Simulation summary

Formula & Symmetry & System & Theory & Bulk modulus K [GPa] & expt. \\
\hline
ZnMgS$_{2}$ & Pmn2$_{1}$, no. 31 & - & r²SCAN+rVV10 & 70 & - \\
MnCs$_{2}$O$_{4}$ & Pnma, no. 62 & - & r²SCAN+U & 26 & - \\
AgGaS2 & R-3m & - & PET-OMat-S (machine-learned potential) & 62 & AgGaS2 (chalcopyrite, I-42d): bulk modulus = 60 GPa \\
Sn$_{5}$Li$_{2}$ & P4/mbm, no. 127 & - & DFT (r2SCAN) & 47 & - \\
Al$_{2}$NP & P3m1, no. 156 & - & PET-OMat-S (machine-learned potential) & 113 & - \\
PtCr & Pmma, no. 51 & constrained to the VPt lattice & DFT (PBEsol) & 223 & - \\
PtRb$_{4}$Si$_{2}$O$_{7}$ & P$\bar{1}$, no. 2 & - & DFT (r2SCAN) & 37 & - \\
Sr3DyO4 & C2/m & - & r²SCAN+rVV10 & 111 & - \\
CuAu$_{3}$ & Pmmn, no. 59 & - & DFT (PBEsol) & 171 & - \\
Au$_{6}$CaSr$_{2}$ & P6/mmm, no. 191 & - & DFT (r2SCAN) & 61 & - \\
SrAg2F6 & P21/m & - & DFT (r2SCAN) & 43 & - \\
CoBaSi & P4/nmm, no. 129 & - & r²SCAN+rVV10 & 33 & - \\
Mg$_{2}$Cs$_{3}$Cl$_{7}$ & I4/mmm, no. 139 & - & r²SCAN+rVV10 & 29 & - \\
AlGa$_{3}$O$_{6}$ & P$\bar{1}$, no. 2 & - & DFT (r2SCAN) & 188 & - \\
MoSi2-type Zr2Pd & I4/mmm & - & DFT (PBEsol) & 136 & - \\
NbFeBa$_{2}$O$_{6}$ & Fm$\bar{3}$m, no. 225 & - & r²SCAN+U & 165 & - \\
TiHf$_{3}$Pb$_{4}$O$_{12}$ & Pc, no. 7 & - & DFT (r2SCAN) & 98 & - \\
Bi2Sb2Te3Se3 & R3m & - & r²SCAN+rVV10 & 32 & - \\
MnB$_{4}$ & Pnnm, no. 58 & - & DFT (r2SCAN) & 280 & MnB4 (monoclinic, Peierls-distorted, P21/c): bulk modulus = 254 GPa (synchrotron powder X-ray diffraction in diamond anvil cell) \\
Ca$_{7}$Ba$_{6}$ & C2/m, no. 12 & - & DFT (PBEsol) & 12 & - \\
BiCrTeO6 & P-31c & - & DFT (r2SCAN) & 152 & - \\
SnSbTe$_{3}$ & R3m, no. 160 & - & r²SCAN+rVV10 & 32 & - \\
CsScO$_{4}$C & P$\bar{6}$2m, no. 189 & - & r²SCAN+rVV10 & 95 & - \\
PtPdCa$_{2}$O$_{6}$ & P312, no. 149 & - & DFT (PBEsol) & 106 & - \\